Zn2GaO2N in P6_3mc, #186 by hybrid DFT (HSE06) → theoretical minimum direct energy gap 2.51 eV, theoretical band gap with SOC 2.50 eV
Ag4PdF7 in P1 by hybrid DFT (HSE06) → theoretical minimum direct energy gap 1.47 eV
VOF in C2 by hybrid DFT (HSE06) → theoretical minimum direct energy gap 2.23 eV
NaBa4Ga2B8O18Br3 in P4_2nm, #102 by DFT (r2SCAN) → theoretical minimum direct energy gap 4.13 eV
Cs3Gd2Cl9 in P-3m1, #164 by hybrid DFT (HSE06) → theoretical minimum direct energy gap 5.92 eV
CsKPdC2 in P3m1, #156 by hybrid DFT (HSE06) → theoretical minimum direct energy gap 2.48 eV, theoretical band gap with SOC 2.40 eV
CuCdAlTe3 in Cm, #8 by hybrid DFT (HSE06) → theoretical minimum direct energy gap 1.52 eV, theoretical band gap with SOC 1.36 eV, theoretical direct band gap with SOC 1.36 eV
ErGaS3 in Ama2 by hybrid DFT (HSE06) (remark: 4f levels left out) → theoretical minimum direct energy gap 2.88 eV, theoretical band gap with SOC 2.86 eV
In(TeO3)Br in P2_1/c, #14 by hybrid DFT (HSE06) → theoretical minimum direct energy gap 4.23 eV, theoretical band gap with SOC 4.07 eV, theoretical direct band gap with SOC 4.07 eV
K2Zn3Cl8 in C2/m, #12 by hybrid DFT (HSE06) → theoretical minimum direct energy gap 5.71 eV, theoretical band gap with SOC 5.68 eV
RbVO3 (rubidium metavanadate) in Pbcm, #57 by DFT (r2SCAN) → theoretical minimum direct energy gap 3.48 eV [lab value: band gap = 3.1 eV (powder, 295 K, diffuse reflectance)]
(HCl)2(Cl2) in Cm by r2SCAN+rVV10 → theoretical minimum direct energy gap 3.01 eV